Calculated properties

crystal; space group; case; method; result; experimental value
UOTe; P4/nmm; -; r2SCAN; "crystallographic density Dx 10.19 g/cm³; energy of cohesion 5.93 eV atom⁻¹"; density = 10.55 g/cm³ (tetragonal)
CdPd2Zr; Fm-3m; -; r2SCAN; "crystallographic density Dx 9.83 g/cm³; energy of cohesion 4.36 eV atom⁻¹; total DOS at the Fermi energy 0.61 per eV per atom"; -
HfK2I6; P-3m1; -; r2SCAN; "crystallographic density Dx 4.20 g/cm³; energy of cohesion 3.06 eV atom⁻¹"; -
BiLaSe3; Pnma; -; r2SCAN; "crystallographic density Dx 6.78 g/cm³; E_compound − E_competing phases 32 meV/atom; energy of cohesion 4.12 eV atom⁻¹"; -
PtBa2O2; I4/m; NM calculation; HSE06; crystallographic density Dx 7.97 g/cm³; -
Ag2MgCa; Fm-3m; -; r2SCAN; "crystallographic density Dx 5.37 g/cm³; E_compound − E_competing phases 34 meV/atom; energy of cohesion 2.61 eV atom⁻¹; total DOS at the Fermi energy 0.46 per eV per atom"; -
Heusler InMnNi2; -; -; PBE; "crystallographic density Dx 8.57 g/cm³; E_compound − E_competing phases 97 meV/atom; energy of cohesion 4.01 eV atom⁻¹; total DOS at the Fermi energy 0.68 per eV per atom"; -
LuGeSbO6; P312; -; r2SCAN; "crystallographic density Dx 7.28 g/cm³; E_compound − E_competing phases -4 meV/atom; energy of cohesion 5.43 eV atom⁻¹"; -
fluorite-type CoSi2; -; uniaxially strained by +1.5% along [001]; PBEsol; "crystallographic density Dx 5.082 g/cm³; average nearest-neighbor distance ⟨dNN⟩ 2.303 Å; distance from silicon to the closest atom in its first coordination shell 2.303 Å; maximum distance from Si to its first-shell neighbors 2.303 Å; strain averaged over the two transverse directions -0.563 %"; unstrained CoSi2 (Fm-3m): density = 4.9 g/cm³ (300 K)
Ti2Na2TeO8; C2/m; -; r2SCAN; "crystallographic density Dx 3.94 g/cm³; E_compound − E_competing phases 20 meV/atom; energy of cohesion 5.19 eV atom⁻¹"; -
Rb3LuO6; P63/m; -; r2SCAN; "crystallographic density Dx 4.24 g/cm³; E_compound − E_competing phases 213 meV/atom; energy of cohesion 3.89 eV atom⁻¹"; -
SnPbSeS; P4/nmm; -; rev-vdW-DF2; "crystallographic density Dx 6.73 g/cm³; E_compound − E_competing phases 22 meV/atom; total DOS at the Fermi energy 0.01 per eV per atom"; -
PtPb2O6; Pnnm; NM calculation; r2SCAN; "crystallographic density Dx 8.56 g/cm³; energy of cohesion 3.97 eV atom⁻¹"; -
BePt3CaGe; P-6m2; -; r2SCAN; "crystallographic density Dx 11.78 g/cm³; energy of cohesion 5.31 eV atom⁻¹; total DOS at the Fermi energy 0.21 per eV per atom"; -
B2 AlRu; Pm-3m; -; PBEsol; "crystallographic density Dx 8.066 g/cm³; average nearest-neighbor distance ⟨dNN⟩ 2.577 Å; length of lattice vector a 2.976 Å; avg. NN distance at the Ru site (8 neighbors) 2.577 Å"; density = 7.87 g/cm³ (CsCl type (B2), theoretical density), a = 2.992 Å (diffraction)
BaPtSb; P-6m2; -; r2SCAN+rVV10; "crystallographic density Dx 8.57 g/cm³; energy of cohesion 4.79 eV atom⁻¹; total DOS at the Fermi energy 0.604 per eV per atom"; -
CdThP2O8; P-1; -; r2SCAN; "crystallographic density Dx 6.25 g/cm³; E_compound − E_competing phases -26 meV/atom; energy of cohesion 5.84 eV atom⁻¹"; -
NaOCN; Fdd2; -; PBE; "crystallographic density Dx 1.55 g/cm³; E_compound − E_competing phases 20 meV/atom; energy of cohesion 5.28 eV atom⁻¹"; -
SnBeLi2S4; I-4; -; r2SCAN; crystallographic density Dx 2.84 g/cm³; -
La2LuSn; P4/mmm; -; r2SCAN; "crystallographic density Dx 7.90 g/cm³; E_compound − E_competing phases 92 meV/atom; energy of cohesion 4.33 eV atom⁻¹; total DOS at the Fermi energy 0.91 per eV per atom"; -
FeCoF6; P42nm; -; r2SCAN+U; crystallographic density Dx 3.85 g/cm³; -
TiCu4Se4; R3m; -; PBE; "crystallographic density Dx 5.53 g/cm³; E_compound − E_competing phases -34 meV/atom; energy of cohesion 3.82 eV atom⁻¹; total DOS at the Fermi energy 0.02 per eV per atom"; -
K3Ag3As2; I-43m; -; r2SCAN; "crystallographic density Dx 4.47 g/cm³; E_compound − E_competing phases 196 meV/atom; energy of cohesion 2.36 eV atom⁻¹"; -
AcCe3Te2F8; Pmc21; -; r2SCAN+U; "crystallographic density Dx 6.85 g/cm³; E_compound − E_competing phases -5 meV/atom"; -
Au2NiGeO4; P2/m; -; r2SCAN+U; "crystallographic density Dx 10.26 g/cm³; E_compound − E_competing phases 20 meV/atom"; -
Fe8Si3O16; Pm; -; r2SCAN+U; crystallographic density Dx 4.69 g/cm³; -
AgYOSe; P4/nmm; -; r2SCAN; "crystallographic density Dx 6.62 g/cm³; E_compound − E_competing phases 25 meV/atom; energy of cohesion 5.25 eV atom⁻¹"; -
TaPuBa2O6; Fm-3m; -; r2SCAN; "crystallographic density Dx 8.33 g/cm³; E_compound − E_competing phases 9 meV/atom; energy of cohesion 6.54 eV atom⁻¹"; -
ReRbO4; I-42m; -; optB86b-vdW; crystallographic density Dx 4.42 g/cm³; ReRbO4 (H0_4, I41/a): density = 4.99 g/cm³
Cu2MoSe4; I-42m; -; r2SCAN+rVV10; "crystallographic density Dx 5.51 g/cm³; energy of cohesion 3.98 eV atom⁻¹"; -
CdZrB2O6; R-3; -; r2SCAN; "crystallographic density Dx 4.86 g/cm³; E_compound − E_competing phases -4 meV/atom; energy of cohesion 6.33 eV atom⁻¹"; -
MoCrSr2O6; C2/m; -; r2SCAN+U; "crystallographic density Dx 5.77 g/cm³; E_compound − E_competing phases -9 meV/atom"; -